Q: What does r2SCAN+rVV10 with dielectric-dependent hybrid r2SCAN band edges give for I-42d MgGeP2(110) on I-42d AgAlSe2(110) (remark: not checked against measurements)?
A: The valence offset (film less substrate) is 0.38 eV and the conduction offset (film less substrate) is -0.13 eV.

Task: estimate the r2SCAN result for Cr2MnCo [P4mm].
Answer: volume 12.4 Å³ per atom

Q: What does HISS give for SrZn2N2 [P-3m1]?
A: The calculated band gap by HISS is 2.33 eV and the calculated excess of the least direct gap over the band gap by HISS is 0.00 eV.
Measurements on it find a band gap of 1.6 eV (powder).

Q: What does r2SCAN give for tetragonal Rh<sub>5</sub>Cu [P4/mmm, tetragonal]?
A: The states at the Fermi level per eV per atom of its element (Rh 4d) is 1.36 and the states at the Fermi level per eV per atom of its element (Cu 3d) is 0.39.

Q: What does HSE06 give for F on S's site in Cu2In2SeS3 [C2] (site 4c at 0.25 0.74 0.72) (remark: further charges may be stable)?
A: The transition level above valence band (+1/-1) is 1.04 eV and the transition level below conduction band (+1/-1) is 0.04 eV.

Task: estimate the r2SCAN+rVV10 result for monoclinic InHf<sub>2</sub>Te<sub>4</sub> [P2/m, monoclinic].
Answer: elastic constant (C46) 10.1 GPa

Q: What does r2SCAN give for trigonal Rh<sub>2</sub>ZnGe<sub>2</sub> [P-3m1, trigonal]?
A: The density is 8.92 g/cm³, the cohesive energy is 4.41 eV/atom and the states at Fermi level is 0.456 per eV per atom.

Q: What does r2SCAN give for Sc2MgPt3 [P4/mmm]?
A: The permittivity at 633 nm (ε1) is -9.1 and the permittivity at 633 nm (ε2) is 10.